DFT results

Within r²SCAN, the 151Eu Mössbauer spectrum of RbEuZrF7 (Cmcm) is found to have a Eu IS vs. EuF3 of -14.1 mm/s, a quadrupole coupling eQV_zz at the Eu site of 13.58 mm/s, a main component Vzz of the EFG tensor at Eu of 10.8 ×10²¹ V/m² and a Eu quadrupolar asymmetry parameter ηQ of 0.77. Within r²SCAN, Ta6RhSb (Pm-3, #200) is found to have a main component Vzz of the EFG tensor at Ta of 15.9 ×10²¹ V/m², a Ta quadrupolar asymmetry parameter ηQ of 0.95, a Ta quadrupolar coupling constant CQ (absolute value) of 1215 MHz, a highest ν_NQR(Ta) of 235 MHz, a main component Vzz of the EFG tensor at Rh of 0.00 ×10²¹ V/m² and a main component Vzz of the EFG tensor at Sb of 0.00 ×10²¹ V/m². Within HSE06, BeCdGe2As4 (I-42m, #121) is found to have a mean atomic volume of 22.3 Å^3/atom. Holes in Tm2S3 (R-3c) was studied in r²SCAN + SOC, where its Seebeck coefficient at 300 K and a carrier concentration of 1e+18 cm⁻³ equals 536 uV/K, its Seebeck coefficient at 300 K and a carrier concentration of 1e+19 cm⁻³ equals 342 uV/K, its Seebeck coefficient at 300 K and a carrier concentration of 1e+20 cm⁻³ equals 173 uV/K and its Seebeck coefficient at 300 K and a carrier concentration of 1e+21 cm⁻³ equals 75 uV/K. Experiment gives YPO4 (I41/amd) a thermal conductivity of 12.02 W/(m K) (polycrystal, 98% dense, 293 K, from thermal diffusivity and specific heat). Within r²SCAN, YPO4 (P21/c) (at 300 K) is found to have a lattice thermal conductivity κL of 3.7 W/mK, a κL (isotopically pure) of 3.7 W/mK, a lattice contribution to the thermal conductivity with 100 nm grains of 3.0 W/mK, a lattice contribution to the thermal diffusivity of 1.5 mm²/s, a ρc_v of 2.42 MJ/(m³ K) and a heat-capacity-weighted anharmonic linewidth-to-frequency ratio in percent of 1.8. Within HSE06, Na6NpO6 (R-3) is found to have a computed minimum direct band gap of 4.38 eV. Within HSE06, Fr2MgTe2 (Ibam) is found to have a computed minimum direct band gap of 2.97 eV, a computed SOC-corrected band gap of 2.62 eV and a computed lowest direct energy gap with spin–orbit effects of 2.73 eV. RbLiMnSe2 (I-4m2, #119) was studied in r²SCAN+rVV10, where its mean atoms-in-molecules (AIM) charge on Rb equals 0.81 e, its mean atoms-in-molecules (AIM) charge on Li equals 0.87 e, its mean atoms-in-molecules (AIM) charge on Mn equals 1.01 e and its mean atoms-in-molecules (AIM) charge on Se equals -1.35 e. ScRhPtIn (I-4m2) was studied in r²SCAN, where its plasma frequency ωp equals 5.06 eV, its r.m.s. Fermi speed equals 7.94 ×10⁵ m/s, its resistivity–mean free path product (ρλ) equals 15.5 ×10⁻¹⁶ Ω m², its minimum plasma frequency equals 2.70 eV, its largest principal plasma frequency equals 7.88 eV and its ρ0λ along the best axis equals 6.54 ×10⁻¹⁶ Ω m². C8H2ClIN2S2Se2 (Pc, #7) was studied in r²SCAN + SOC, where its valence-band spin splitting equals 0.00 meV and its spin-orbit-induced spin splitting in the conduction band equals 1 meV. Within TASK, Ca2Sn3O8 (C2/m, #12) is found to have a computed electronic band gap of 4.45 eV. Within r²SCAN+rVV10, Rb5AuI4 (I4/mmm, #139) is found to have a computed electronic band gap of 3.28 eV. vacancy-ordered double perovskite Cs2WCl6 (Fm-3m, #225) was studied in r²SCAN+U+rVV10, where its Cs-projected mean phonon frequency equals 58 cm⁻¹, its W-projected mean phonon frequency equals 131 cm⁻¹ and its Cl-projected mean phonon frequency equals 171 cm⁻¹. NbWRu6Si4 (I4/mmm) (-0.5% uniaxial strain along [001]) was studied in r²SCAN, where its lowest optical phonon frequency at Γ (imaginary shown as negative) equals 51.92 cm⁻¹. Ba2OsInO6 (Fm-3m) was studied in r²SCAN (remark: not the ground state), where its mean atomic volume equals 14.0 Å^3/atom. Cs vacancy in CsOH·3H2O (P21/c) was studied in r²SCAN+rVV10 with HSE06 band edges (remark: further charges may be stable), where its N_unpaired (q = 0) equals 1 and its N_unpaired (q = -1) equals 0.00.